| Compound | Symmetry | Functional | Calculated E_gap [eV] | experimental value |
|---|---|---|---|---|
| GeO2 | I-42d | HSE | 5.78 | GeO2 (rutile, P42/mnm): band gap 4.68 eV (10 K, optical absorption) |